Calculated properties

r2SCAN predicts that a (11-20) slab of VGe2 in P6222 (4.0 Å film) has a calculated band gap of 0.00 eV. r²SCAN+U predicts that nickelpicromerite (K2Ni(SO4)2·6H2O) has a nearest neighbours (H–O) of 0.98 Å, a nearest neighbours (S–O) of 1.48 Å, a nearest neighbours (Ni–O) of 2.02 Å and a nearest neighbours (K–O) of 2.71 Å. r2SCAN gives Ba2InO3Cl in P4/nmm an electrons per atom (filled shells, O 2p) of 5.2, a band centre from the valence band top (filled shells, O 2p) of -1.40 eV, an electrons per atom (filled shells, Cl 3p) of 5.7 and a band centre from the valence band top (filled shells, Cl 3p) of -2.79 eV. r2SCAN predicts that a (211) slab of A15 Zr3Au in Pm-3n (top layer Zr, then ZrAu) has a surface energy of 1.83 J/m². r2SCAN gives K2BaCu(NO2)6 in Fmmm a mean electron mass of 3.20 electron masses. r2SCAN gives Gd3WO6Cl3 in P63/m (at 600 K) a median speed (heat carriers along the worst direction) of 1.7 km/s and a median lifetime (heat carriers along the worst direction) of 4.3 ps. HSE06 predicts that Cs2CeS2Br2 in I4/mmm has a calculated least direct gap of 1.33 eV, a calculated band gap with spin-orbit coupling of 1.16 eV and a calculated least direct gap with spin-orbit coupling of 1.16 eV. r2SCAN predicts that ordered CaIn1.5Ga0.5 in Pmm2 has a plasma frequency of 5.60 eV, a rms Fermi velocity of 8.52 ×10⁵ m/s, a resistivity times mean free path of 13.9 ×10⁻¹⁶ Ω m², a lowest plasma frequency of 4.75 eV, a highest plasma frequency of 6.81 eV and a resistivity times mean free path along best axis of 9.81 ×10⁻¹⁶ Ω m². r²SCAN+rVV10 with HSE06 band edges gives the TiO2(101) (I41/amd)/Ba3W2O9(01-12) heterojunction a valence offset (film less substrate) of -0.213 eV and a conduction offset (film less substrate) of -1.54 eV. HSE06 + spin-orbit coupling gives Ca3In2As4 in Pnnm a undoped Seebeck coefficient (600 K) of -303 μV/K and a undoped Seebeck coefficient (900 K) of -204 μV/K. r²SCAN+rVV10 predicts that Tl3Br7F in Cm has a magnetisation of 0.030 T and a spin polarisation at Fermi level of 34 %. r2SCAN gives Ba5Ga6H2 in P-3c1 an electron density of states mass of 3.1 m_e, an effective density of conduction states at 300 K of 1.4e+20 per cm³, a distance to the next conduction band of 0.16 eV, a hole mass of 0.71 m_e, a hole density of states mass of 0.69 m_e and an effective density of valence states at 300 K of 1.4e+19 per cm³. r²SCAN + spin-orbit coupling gives KTaV2O8 in Pnma a valence spin splitting of 0.00 meV, a valence spin splitting coefficient α of 0.00 eV Å, a conduction spin splitting of 0.00 meV and a conduction spin splitting coefficient α of 0.00 eV Å. r²SCAN+rVV10 gives Zn4Se3Cl2 in I-4m2 a density of 4.59 g/cm³, an energy above competing phases of 17 meV/atom and a cohesive energy of 2.95 eV/atom. r²SCAN+rVV10 predicts that Cu2Pb3Se2Te3 in R3m has a volume of 26.0 Å³ per atom. r²SCAN+rVV10 gives a LiB3O5(100)/cubic CuI(110) stack a work of separation of 0.255 J/m², a shortest distance across of 2.03 Å and an interface dipole of -1.05 eV. HSE06 predicts that Fr3Cu3As2 in R-3m has a calculated least direct gap of 1.91 eV, a calculated band gap with spin-orbit coupling of 1.90 eV and a calculated least direct gap with spin-orbit coupling of 1.90 eV. r2SCAN gives cubic FeV2O4 a volume of 10.5 Å³ per atom. In experiments on it, the volume is 10.79 Å³/atom (diffraction). r2SCAN gives ordered Ga0.8125Al0.1875 in P1 a plasma frequency of 7.78 eV, a rms Fermi velocity of 10.9 ×10⁵ m/s, a resistivity times mean free path of 9.51 ×10⁻¹⁶ Ω m², a lowest plasma frequency of 7.45 eV, a highest plasma frequency of 8.16 eV and a resistivity times mean free path along best axis of 8.90 ×10⁻¹⁶ Ω m². r2SCAN gives VMoB3 in Cmcm (remark: metallic, and in good metals electrons carry most of the heat) a bulk over shear modulus of 1.35, a longitudinal sound speed of 9.51 km/s, a transverse sound speed of 5.80 km/s, a mean sound speed of 6.41 km/s, a Debye temperature of 924 K and a minimum lattice thermal conductivity of 2.8 W/(m K). r2SCAN predicts that Ti3Nb2Mo in P21/m has an electrons per atom (filled shells, Ti 3d) of 2.8, a band centre from the Fermi level (filled shells, Ti 3d) of -1.33 eV, an electrons per atom (filled shells, Nb 4d) of 4.4, a band centre from the Fermi level (filled shells, Nb 4d) of -1.65 eV, an electrons per atom (filled shells, Mo 4d) of 5.5 and a band centre from the Fermi level (filled shells, Mo 4d) of -1.68 eV. rSCAN gives SrGeTe2 in R-3m (remark: doubtful: it includes the strain energy of another functional's geometry) an energy of formation of -0.90 eV per atom. r2SCAN gives TlCrOsO6 in P312 a largest spin moment within a sphere of 2.12 μB. r2SCAN predicts that Zr3SbN in Cmcm has an energy of formation of -1.22 eV per atom. HSE06 predicts that a neutral V(Sb) center (next to 10 Zr) in Zr10MnSb5 in C2 (32-atom cell) has a density of states within about 0.4 eV of the Fermi level of 0.622 states/eV per atom, a spin polarisation near the Fermi level of 1.78 %, a net spin moment of the cell of 5.979 μB and a largest spin moment on one atom of 4.157 μB. r2SCAN gives K2HOCl in P21/m (+2% uniaxial strain along [001], other dimensions held) a static permittivity of 6.1. HSE06 gives C8H10 in P21/c a calculated band gap of 5.24 eV. r2SCAN predicts that SrRuO3 in C2/m (at 600 K) has a lattice thermal conductivity (a) of 3.2 W/(m K), a lattice thermal conductivity (b) of 8.5 W/(m K) and a lattice thermal conductivity (c) of 3.7 W/(m K). r2SCAN gives Cs2CO3 in P21/c a highest polar longitudinal frequency of 1464 cm-1. r2SCAN gives CdZnS2 in Cm an elastic constant (C46) of 8.1 GPa. r2SCAN gives V2WGe6 in C222 a mean Bader charge (V) of 0.96 e, a mean Bader charge (W) of 0.35 e and a mean Bader charge (Ge) of -0.38 e. r²SCAN + spin-orbit coupling predicts that Zn2GaV3O8 in R-3 has an orbital moments (spins along c, V) of -0.028 μB and an orbital moments (spins along a, V) of -0.026 μB.